First-principles data

* SnInSr2 (P2_1/m, no. 11): DFT-r2SCAN (remark: metallic, and in good metals electrons carry most of the heat) B/G 1.41, compressional wave velocity 3.67 km s⁻¹, v_t 2.22 km s⁻¹, average sound speed v_avg 2.45 km s⁻¹, Debye temperature T_D 222 K, minimum lattice thermal conductivity 0.42 W/m-K
* ScHf5Zr3 (P63/mcm): DFT-r2SCAN unscreened plasma energy of the conduction electrons 3.10 eV, minimum unscreened ħω_p over polarizations 2.63 eV, lowest plasmon frequency 7.92 eV, solar absorptance of an opaque sample 42 %, visible light transmittance of a 10 nm film 20 %, hyperbolic bandwidth 0.00 eV
* HgCr2Se4 (Fd-3m): DFT-HSE06 computed bandgap energy 0.44 eV; vs expt.: band gap 0.27 eV (4.2 K, optical absorption edge at liquid helium temperature)
* IrGdK2O6 (Fm-3m, no. 225): DFT-r2SCAN number of electrons in occupied 5d states per Ir atom 5.8, DOS-weighted average of E − E_F over occupied Ir 5d states -5.81 eV, number of electrons in occupied 2p states per O atom 4.8, DOS-weighted average of E − E_F over occupied O 2p states -2.65 eV